| compound | symmetry | system | method | remark | result | measured |
|---|---|---|---|---|---|---|
| orthorhombic La3CuO2Se3 | Pnma | - | r²SCAN shifted to the HSE06 gap | - | calculated offset of the absorption onset above the band gap 0.39 eV; energy at which direct absorption first reaches 10 per micrometre 2.95 eV; absorption coefficient at 589 nm from direct transitions 4.1 per μm; photovoltaic efficiency limit of a 0.5 μm film from direct optical transitions 20.6 % | - |
| palmierite-type Sr3V2O8 | - | - | DD-r²SCANH with spin-orbit coupling | - | calculated electronic band gap 6.63 eV | band gap = 3.75 eV (powder, UV-vis diffuse reflectance) |
| monoclinic Sm3OSF5 | Pm | - | HSE06 | 4f levels left out | calculated smallest direct band-gap energy E_g,dir 4.70 eV | - |
| orthorhombic SrCaPb2O6 | Pmc21 | - | SevenNet-0 (machine-learned potential) | - | formation energy from the elements -1.78 eV/atom | - |
| NiAs-type TiSb | - | - | r2SCAN | - | relative volume increase due to zero-point motion 0.40 % of volume; average atomic volume at 300 K 22.26 Å^3/atom; mass density at 300 K 6.33 g/cc; bulk modulus K_0 in the static approximation 92 GPa; K(T = 0 K) 91 GPa; K(T = 300 K) 89 GPa | volume = 22.91 Å³/atom (diffraction) |
| rhombohedral Ta7Mn6 | R-3m | - | r2SCAN | - | unsigned on-site spin magnetic moment (Mn, w/ SOC) 2.54 μ_B | - |
| wolframite-type GaTaO4 | - | tantalum vacancy defect, Δμ at the growth limit of lowest defect ΔH_f | r²SCAN with HSE06 band edges | further charges may be stable | E_f(q = +3, E_F = E_VBM) 3.92 eV; E_f(q = +2, E_F = E_VBM) 4.90 eV; E_f(q = +1, E_F = E_VBM) 6.24 eV; E_f(q = 0, E_F = E_VBM) 7.42 eV; E_f(q = -1, E_F = E_VBM) 9.46 eV; E_f(q = -2, E_F = E_VBM) 12.52 eV | - |
| monoclinic RbTaOBr4 | C2 | - | r²SCAN+rVV10 | - | formation energy from the elements -1.77 eV/atom | - |
| orthorhombic WMo2 | Cmcm | - | r2SCAN | - | resistivity–mean free path product along the worst axis 7.80 ×10⁻¹⁶ Ω m² | - |
| C9H6O8Pb2 | P-1 | - | r2SCAN | - | r2SCAN E_g w/o SOC 3.28 eV | - |
| LiGdPdSn | F-43m | - | r2SCAN | - | spacing between the uppermost valence band and the next one of like spin 0.23 eV | - |
| triclinic C12H2AgBr2N4 | P-1 | - | r²SCAN+SOC | The undoped crystal's own electrons and holes change the coefficient by 10 μV/K or more up to 10¹⁸ per cm³ at 300 K, up to 10²⁰ at 600 K and up to 10²⁰ at 900 K, and the second set's often at heavier doping and lower temperature too. Those values hang on the gap, and on giving electrons and holes the same relaxation time. r2SCAN usually makes a gap too narrow. HSE06 gives these bands a gap of 0.55 eV | undoped Seebeck coefficient at 300 K in the density-of-states scattering model -89 μV/K; undoped Seebeck coefficient at 600 K in the density-of-states scattering model 34 μV/K; undoped Seebeck coefficient at 900 K in the density-of-states scattering model 70 μV/K | - |